Computed values

At the DFT (r2SCAN) level, Cu<sub>2</sub>C<sub>5</sub>NH<sub>4</sub>SBr in Pc, #7 shows a highest electromechanical coupling k² in the thickness-shear mode of 1.6 %, a maximum e<sub>31</sub>,f of 0.19 C/m2 and a (e<sub>31</sub>,f²/ε)_max of 0.81 GPa.

According to DFT (r2SCAN), WCuAl<sub>4</sub> in I4/mmm, #139 has a D(E) averaged from about 0.2 eV below to about 0.2 eV above E<sub>F</sub> of 0.136 states/eV per atom, a directionally averaged bare plasma frequency of 4.524 eV, a ħω_p,ab of 4.301 eV, a Drude ħω_p (c-axis component) of 4.940 eV, a direction-averaged ρλ of 24.32 10⁻¹⁶ Ω m² and an ab-plane ρ × λ of 28.91 10⁻¹⁶ Ω m².

At the DFT (r2SCAN) level, BeGaAlSe<sub>4</sub> in I-4, #82 shows an effective mass of conduction electrons within the a–b plane of 0.20 mₑ and a m<sub>e</sub>*[001] of 0.37 mₑ.

According to DFT (r2SCAN), Ti3Sb in Pm-3n (remark: metallic, and in good metals electrons carry most of the heat) has a ratio of bulk to shear moduli (K/G) of 1.87, a v<sub>l</sub> of 5.78 km s⁻¹, a transverse sound velocity of 3.23 km s⁻¹, an average acoustic velocity of 3.59 km s⁻¹, a Debye temperature (Θ<sub>D</sub>) of 409 K and a lower limit of lattice thermal conductivity of 1.0 W/(m·K). In the lab, it shows a Debye temperature of 251 K (polycrystal, calorimetric, T³ term of the low-temperature heat capacity).

According to r2SCAN with HSE06 band edges, ScNiSi deposited on diamond(001) (remark: this method failed its lab check) has an electron barrier height of 3.54 eV and a hole barrier height of 1.76 eV.

At the r2SCAN with HSE06 band edges level, Sb on the Pd site (Sb<sub>Pd</sub>) in LaPdSbO<sub>6</sub> in P312, #149 (remark: further charges may be stable) shows an emission linewidth at 300 K for hole capture by the 0 charge state of 0.62 eV.

At the rev-vdW-DF2 level, Sr<sub>3</sub>BaS<sub>4</sub> in Pm-3m, #221 shows a lowest Γ-point phonon frequency excluding acoustic modes (imaginary reported as negative) of 71.63 cm⁻¹.

At the SevenNet-0 (machine-learned potential) level, σ-Ta<sub>2</sub>Al (under biaxial strain of -2.4% in the (001) plane) shows a mean atomic volume of 16.9 Å^3/atom.